1. I4/mmm Hf3Te2 (001) on top of F-43m CdTe (110): r2SCAN+rVV10 minimum atom–atom distance between film and substrate 3.79 Å, interface dipole Δ -0.11 eV
2. Li4SeO5 (C2/c): r²SCAN (remark: without LO-TO splitting) highest-frequency Γ mode without LO–TO splitting 796 cm-1
3. C15H10N4O2 (P-1): r2SCAN+rVV10 mh* along [1−10] 1.9 m0, effective hole mass 15° away from the [10−1] direction 46 m0
4. NbO2 (C2/m): vdW-DF-cx (remark: doubtful: it includes the strain energy of another functional's geometry) total energy with respect to the I41/a structure 53.60 meV atom⁻¹
5. Li5ReO6 (C2/m, #12), Mg at the Li position (Mg_{Li}), site 4g at 0 0.32 0, in the growth that favours it most: r2SCAN with HSE06 band edges (remark: further charges may be stable; Its formation energy is below zero at every Fermi level, so either the crystal takes up this defect in bulk, or a competing phase that would limit it isn't listed) formation energy (EF = Eg/2) -1.34 eV
6. MnSbSe4 (P2/m, #10): r2SCAN+rVV10 plasma frequency ωp 2.63 eV, root-mean-square Fermi velocity 4.18 ×10⁵ m/s, ρ·λ 32.6 ×10⁻¹⁶ Ω m², minimum unscreened plasma frequency 1.98 eV, maximum plasma energy ħω_p 3.34 eV, resistivity × MFP along the best axis 22.2 ×10⁻¹⁶ Ω m²
7. TiO2(B), F at the O position (F_{O}), site 4i at 0.13 0 0.5, in the growth that favours it most: r2SCAN with HSE06 band edges (remark: further charges may be stable) formation energy (EF = Eg/2) -1.44 eV
8. K3BP2 (C2/c): r2SCAN + SOC valence-band spin-splitting energy 0.00 meV, spin-splitting parameter α of the valence band 0.00 eV Å, SOC-induced conduction-band spin splitting 0.00 meV, linear spin-splitting coefficient of the conduction band 0.00 eV Å
9. TaNb4CN4 (P3m1, #156): r²SCAN density of states N(E) averaged over approximately EF ± 0.2 eV 0.287 states/eV per atom
10. tetragonal scheelite BiVO4 (I41/a), Bi vacancy: HSE06 (3+/2+) thermodynamic transition level above the valence band edge 0.64 eV, (3+/2+) thermodynamic transition level below the conduction band edge 2.64 eV
11. AgInSnS4 (Imma, #74): HSE06 computed band gap Eg 1.4 eV
12. SrNi2Rh (Pmmn, #59): r²SCAN atomic volume 20 Å^3/atom
13. CaMoNiP2 (I-4m2): r²SCAN ρλ product along the least favorable axis 21.6 ×10⁻¹⁶ Ω m²
14. Au7Ga3 (P63mc, #186): r²SCAN occupation n_5d per Au atom 9.7, barycentre of the filled part of the Au 5d band referenced to the Fermi energy -4.75 eV, occupation n_4s per Ga atom 1.4, barycentre of the filled part of the Ga 4s band referenced to the Fermi energy -6.89 eV, occupation n_4p per Ga atom 2.4, barycentre of the filled part of the Ga 4p band referenced to the Fermi energy -4.27 eV
15. La2IrCuC (P4/mmm): r²SCAN atomic volume 22 Å^3/atom
16. wurtzite BeSe (P63mc): r²SCAN (remark: without LO-TO splitting) highest-frequency Γ mode without LO–TO splitting 561 cm-1; vs measured: BeSe (F-43m): highest zone-centre phonon 501 cm⁻¹ (film, Raman scattering)